Simulation summary

Task: estimate the DFT-r2SCAN result for La2MgAu4Ga3 intermetallic in P-4m2, tetragonal.
Answer: EFG tensor eigenvalue Vzz for La 6.10 ×10²¹ V/m², asymmetry parameter of the electric field gradient at La 0.14, modulus of the lanthanum nuclear quadrupole coupling e²Qq/h 30.4 MHz, highest nuclear quadrupole resonance frequency of lanthanum 6.50 MHz, EFG tensor eigenvalue Vzz for Mg 0.04 ×10²¹ V/m² and asymmetry parameter of the electric field gradient at Mg 0.00

Task: estimate the r2SCAN+rVV10 result for tellurium in Pm-3m, cubic.
Answer: plasma frequency 10.93 eV, rms Fermi velocity ⟨v_F²⟩^(1/2) 16.4 ×10⁵ m/s and product of resistivity and mean free path 6.79 ×10⁻¹⁶ Ω m²

Task: estimate the r2SCAN+rVV10 with HSE06 band edges result for a selenium vacancy (VSe) in yttrium scandium indium selenide (YSc2In3Se6) in C2/m, monoclinic (4i site at (0.28, 0, 0.8)) (remark: further charges may be stable).
Answer: number of unpaired electrons in the +1 charge state 1 and number of unpaired electrons in the 0 charge state 0.00

Q: What does r2SCAN+rVV10 give for ScCl3·6H2O in P21/c, monoclinic?
A: The cell volume per atom is 11 Å³ per atom.
Measurements on it find a volume of 11.47 Å³/atom (173 K, diffraction).

Task: estimate the HSE12s result for ordered GaAs0.75Sb0.25 in Amm2, orthorhombic.
Answer: computed electronic band gap 0.7 eV
As measured, GaAs0.75Sb0.25 (alloy, F-43m) has a band gap of 1.08 eV (film, 300 K, photoemission).

Q: What does r2SCAN+U give for brannerite-type MgV2O6 in C2/m?
A: The rigidity modulus is 40 GPa and the E is 97 GPa.

Task: estimate the DFT-r2SCAN result for scandium zirconium oxide (Sc2Zr5O13) in R3, rhombohedral.
Answer: low-frequency dielectric constant 39

Task: estimate the DFT-r2SCAN result for the (100) surface of CaSeO4 in Cmce (ending in O over CaSeO2).
Answer: surface formation energy 0.4 J/m2

Q: What does DFT-r2SCAN give for TiGeAs in P4/nmm?
A: The electronic density of states at the Fermi level N(EF) is 0.35 per eV per atom.

Q: What does DFT-r2SCAN give for BaCu2(PO4)2 in P-1, triclinic?
A: The computed minimum direct band gap is 1.42 eV.

Task: estimate the PBEsol+DMFT result for TaPdNi2 intermetallic in P4/mmm, tetragonal.
Answer: maximum long-time d-shell magnetic moment in the paramagnetic phase 0.088 Bohr magnetons, maximum short-time (τ = 0) d-shell moment 1.034 Bohr magnetons and quasiparticle mass renormalization 1.146

Task: estimate the PBE0 result for the nitrogen–niobium complex (NO–NbSn) in rutile tin(IV) oxide.
Answer: binding energy of the complex ((N_O–Nb_Sn)[1+] from N_O[0] + Nb_Sn[1+], > 0 is attractive) -0.16 eV and binding energy of the complex ((N_O–Nb_Sn)[0] from N_O[1-] + Nb_Sn[1+], > 0 is attractive) 0.94 eV

Q: What does DFT-r2SCAN give for potassium rhodium oxide (K4RhO4) in C2/m, monoclinic?
A: The cell volume per atom is 19 Å³ per atom.

Q: What does DFT-r2SCAN give for Pb2OF2 in P42/nmc, tetragonal?
A: The low-frequency dielectric constant is 21.

Q: What does r2SCAN+rVV10 give for bismuth sulphide in R-3c, rhombohedral?
A: The nearest-neighbour Bi–S distance is 2.81 Å.

Q: What does DFT-r2SCAN give for copper zinc aluminum selenide (CuZn2AlSe4) in I-42m, tetragonal?
A: The low-frequency dielectric constant is 9.

Q: What does DFT-PBEsol give for manganese iron silicide (MnFe3Si8) in P4/mmm, tetragonal?
A: The DOS near EF (about ±0.4 eV) is 0.462 states/eV per atom, the spin polarisation of the electronic states near the Fermi level is -6.28 % and the highest spin magnetic moment among all atomic sites is 0.264 Bohr magnetons.

Q: What does r2SCAN+rVV10 give for Tl3Tm2SbS6 in C2/m, monoclinic (remark: 4f levels left out)?
A: The convex hull distance ΔE_hull is 11 meV atom⁻¹, the volumetric mass density is 6.97 g/cm^3 and the ΔHf (incl. SOC) is -1.255 eV per atom.

Task: estimate the DFT-r2SCAN result for rubidium potassium copper oxide (Rb2KCuO2) in Pnnm, orthorhombic.
Answer: effective mass of electrons along the crystallographic a axis 0.69 m0, me*[010] 0.79 m0 and c-axis electron effective mass 0.87 m0

Task: estimate the DFT-r2SCAN result for SmPd2Ga intermetallic in Pnma, orthorhombic.
Answer: cell volume per atom 19 Å³ per atom

Task: estimate the DFT-r2SCAN result for titanium palladium germanide (Ti6PdGe2) in P-62m, hexagonal.
Answer: number of 3d electrons per titanium atom in filled states 2.9, occupied Ti 3d band centre relative to EF -1.44 eV, number of 4d electrons per palladium atom in filled states 9.1, occupied Pd 4d band centre relative to EF -4.51 eV, number of 4s electrons per germanium atom in filled states 1.4 and occupied Ge 4s band centre relative to EF -9.07 eV

Q: What does r2SCAN+rVV10 give for CaSbS2Br in C2/m, monoclinic?
A: The me*[010] is 0.18 m0, the electron effective mass in a direction tilted 11 degrees from the perpendicular to the ab plane is 1.1 m0 and the effective electron mass at 11° to the a direction is 9.9 m0.

Task: estimate the DFT-r2SCAN result for ScMgSn in P63/mmc.
Answer: mean imaginary part of the interband dielectric function from 800 to 2500 nm 32

Task: estimate the DFT-r2SCAN result for cerium promethium samarium nitride (Ce2PmSm3N6) in C2/m, monoclinic.
Answer: nearest-neighbour Ce–N distance 2.50 Å, nearest-neighbour Sm–N distance 2.51 Å and nearest-neighbour Pm–N distance 2.55 Å

Q: What does DFT-r2SCAN give for C15 ErPt2 (remark: 4f moments left out)?
A: The magnetization M is 0.0 μ_B/atom.
In the lab, ErPt2 (Fd-3m) shows a saturation moment per atom of 2.49 μB.

Q: What does r2SCAN+U give for Ti2V2O7 in C2/m?
A: The hole mass 8° off the a-axis is 4.6 m0, the hole effective mass at 8° from the normal to the ab plane is 13 m0 and the hole effective mass along the b axis is 14 m0.

Q: What does r2SCAN+U give for RbMgUCl6 in P-31c?
A: The EFG tensor eigenvalue Vzz for Rb is -1.42 ×10²¹ V/m², the asymmetry parameter of the electric field gradient at Rb is 0.00, the modulus of the rubidium nuclear quadrupole coupling e²Qq/h is 4.58 MHz, the highest nuclear quadrupole resonance frequency of rubidium is 2.29 MHz, the EFG tensor eigenvalue Vzz for Mg is -0.133 ×10²¹ V/m² and the asymmetry parameter of the electric field gradient at Mg is 0.00.

Task: estimate the DFT-r2SCAN result for SrRuGa2 in R-3m.
Answer: ratio of absorption cross-section to particle volume for a small sphere suspended in water at wavelengths of 400 to 700 nm 20 μm²/μm³ and ratio of absorption cross-section to particle volume for a small sphere suspended in water at wavelengths of 700 to 1350 nm 3.9 μm²/μm³

Task: estimate the DFT-r2SCAN result for MgAg2Al2 in C2/m (+3.6% biaxial strain in the (001) plane).
Answer: DOS near EF (about ±0.2 eV) 0.224 states/eV per atom and mean in-plane normal stress in the tension-positive convention 3.986 GPa

Q: What does DFT-r2SCAN give for Ca6Ag5Al intermetallic in Immm, orthorhombic?
A: The cell volume per atom is 25 Å³ per atom.

Task: estimate the r2SCAN+U result for calcium titanium oxide (Ca4Ti4O11) in Pm, monoclinic.
Answer: C46 -8.9 GPa

Task: estimate the r2SCAN + SOC result for Cu2HgSiSe2S2 in Fmm2, orthorhombic (remark: The undoped crystal's own electrons and holes change the coefficient by 10 μV/K or more up to 10¹⁸ per cm³ at 600 K and up to 10¹⁹ at 900 K, and the second set's often at heavier doping and lower temperature too. Those values, of which some even have their sign reversed, hang on the gap, and on giving electrons and holes the same relaxation time. r2SCAN usually makes a gap too narrow. HSE06 gives these bands a gap of 1.30 eV).
Answer: intrinsic conductivity per unit relaxation time (σ/τ) at T = 300 K 5.1e-05 ×10¹⁸ per Ω m s, intrinsic conductivity per unit relaxation time (σ/τ) at T = 600 K 0.033 ×10¹⁸ per Ω m s and intrinsic conductivity per unit relaxation time (σ/τ) at T = 900 K 0.38 ×10¹⁸ per Ω m s